First-principles data

We ran PBEsol on AlBP2 (R3m, No. 160) (+1.6% uniaxial strain along [0001]) and found that its volume is 16.0 Å³/atom. We ran HSE06 on Rb4O(CN2) (C2/m) and found that its theoretical least direct gap is 3.24 eV. We ran PBEsol on the (010) facet of Mg2Bi (Amm2, No. 38) (7.1 Å film) and found that its density of states within about 0.2 eV of the Fermi level is 0.479 states/eV per atom. We ran PBEsol on Cu3In2Ga (P6/mmm, No. 191) and found that its phonon-limited resistivity at 300 K along the best direction is 6.88 μΩ cm, its ratio of the highest to the lowest resistivity by direction is 1.66, its phonon-limited resistivity at 77 K by Ziman's formula is 1.73 μΩ cm, its rise of the phonon-limited resistivity with temperature at 300 K is 0.351 % per K, its Drude lifetime of the electrons at 300 K is 13.7 fs and its plasma energy in PBEsol is 6.19 eV. We ran r2SCAN on LiBF3(BF4) (P3, No. 143) and found that its net magnetic moment is 0.00 μB/atom. When LaAc3Ni2Pd2 (Pmm2, No. 25) is calculated with anisotropic Eliashberg theory in PBEsol, the superconducting temperature by anisotropic Eliashberg theory is 0.5 K. When C15 ZrZn2 (Fd-3m, No. 227) is calculated with PBEsol, the density of states within about 0.2 eV of the Fermi level is 1.234 states/eV per atom, the Drude plasma energy (mean over directions) is 3.998 eV and the resistivity times mean free path, ρλ (mean over directions) is 9.781 10⁻¹⁶ Ω m². We ran PET-OMAD-S (machine-learned potential) on RuPtAgTa (F-43m, No. 216) and found that its elastic constant C11 is 199.4 GPa, its elastic constant C12 is 252.9 GPa and its elastic constant C44 is 118.2 GPa. We ran GW (G₀W₀@PBEsol) on MgZnO2 (P-6m2, No. 187) and found that its theoretical band gap is 3.04 eV. In experiments on Mg0.5Zn0.5O (alloy), the band gap is 4.5 eV (film, metastable solid solution). We ran r2SCAN+rVV10 on CsLiZnS2 (P222, No. 16) and found that its net magnetic moment is 0.00 μB/atom. We ran PBEsol on CaSTe4 (Cmcm, No. 63) and found that its theoretical band gap is 0.00 eV. We ran PET-OMAD-S (machine-learned potential) on BaCd (R-3m, No. 166) and found that its volume is 35.8 Å³/atom. When Na6Ga19N18 (P3m1, No. 156) is calculated with r2SCAN, the density is 4.76 g/cm³, the energy above competing phases is 44 meV/atom, the cohesive energy is 3.92 eV/atom and the states at Fermi level is 0.08 per eV per atom. When Ta2O5 (I41/amd) is calculated with r2SCAN, the electronic permittivity by r2SCAN is 4.87. In the lab, Ta2O5 (phase not stated) shows an electronic permittivity of 4.8. We ran PBEsol on NaAlS2 (I4/mcm, No. 140) and found that its static dielectric constant is 11.2. We ran HSE06 with spin-orbit coupling on Si9Sb (R3m, No. 160) and found that its band gap with spin-orbit coupling in HSE06 is 0.80 eV, its spin splitting at the valence edge in HSE06 is 0.000 meV, its Rashba coefficient of the valence edge in HSE06 is 0.00 eV Å, its spin splitting at the conduction edge in HSE06 is 1 meV, its valley splitting of the valence edge in HSE06 is 0.000 meV and its excess of the least direct gap over the band gap with spin-orbit coupling in HSE06 is 0.90 eV. When KZnP (P-6m2, No. 187) is calculated with r2SCAN, the volume is 24.3 Å³/atom. Experiment gives KZnP (P63/mmc) a volume of 24.48 Å³/atom (diffraction). We ran PET-MAD-S 1.6 (machine-learned potential) on sodium azide (NaN3) (R-3m, No. 166) and found that its volume is 14.3 Å³/atom. We ran VASP (PBEsol with hybrid band edges) on SnS (dopant: Na, doping density: 10^18.95/cm³, growth: 495 °C at anion share 1) and found that its log10 of the holes per cm³ is 19.34, its log10 of the compensating charge per cm³ is 12.55, its log10 of the solubility per cm³ is 20.22 and its supersaturation is -0.374 eV. When ZrTiN2 (P4/mmm) is calculated with PBEsol, the volume is 10.7 Å³/atom. We ran LDA on Zn2STe (P-4m2, No. 115) (+2.4% biaxial strain in the (001) plane) and found that its hole mass (harmonic mean over directions) is 0.227 m_e, its energy relative to the unstrained cell is 6.693 meV/atom and its mean in-plane stress, positive in tension is 1.915 GPa. We ran PBE on zinc-blende BeS (F-43m) (at 3 GPa) and found that its theoretical band gap is 3.91 eV. When BeS (F-43m) at ambient pressure is measured, the band gap is 5.5 eV. We ran r2SCAN on Y7Mg3H8 (P4/mmm, No. 123) and found that its formation energy is -0.57 eV/atom. When PdBiPo (P213, No. 198) is calculated with PBEsol, the logarithmic mean energy of the phonons that couple is 7.7 meV, the London penetration depth without defects is 59 nm, the coherence length without defects is 3082 nm and the product of λ and the phonons' mean square energy is 40 meV². When HB3O5 (P21, No. 4) is calculated with r2SCAN, the volume is 7.1 Å³/atom. We ran GW (G₀W₀@LDA) on gallium arsenide (GaAs) (at 1.5 GPa) and found that its theoretical smallest direct gap is 1.151 eV. In the lab, GaAs (F-43m) at ambient pressure shows a band gap of 1.35 eV (direct). When a 2D slab of Ga2SeS (two layers, parallel, S over Ga) is calculated with PBEsol+D3, the theoretical band gap is 1.73 eV. We ran r2SCAN on potassium calcium fluoride (KCaF3) (Pm-3m, No. 221) and found that its density is 2.608 g/cm³, its mean distance to the nearest neighbour is 2.396 Å, its lattice constant a is 4.426 Å and its mean distance from the K site to its 12 nearest neighbours is 3.130 Å. Experiment gives KCaF3 (Pnma) a density of 2.67 g/cm³ (single crystal, laser host, lightly Yb-doped). When InCu7O4 (C2/m, No. 12) (+2.25% biaxial strain in the (001) plane, other dimensions held) is calculated with PBEsol, the lowest optical phonon at the zone centre (negative if imaginary) is 37.26 cm⁻¹. We ran PET-OMAD-S (machine-learned potential) on InAlSb2 (R3m) (remark: without LO-TO splitting) and found that its highest zone-center phonon frequency is 305 cm-1. We ran LDA on a 2D slab of 1T-tin diselenide (3 layers) and found that its surface electron affinity is 5.58 eV. Experiment gives SnSe2 (P-3m1) a surface electron affinity of 5.18 eV (n-type). We ran PBE0 on cubic strontium titanate (at 6 GPa) and found that its theoretical smallest direct gap is 4.497 eV. As measured, SrTiO3 (Pm-3m) at ambient pressure has a smallest direct gap of 3.74 eV (photoelectrolysis quantum efficiency).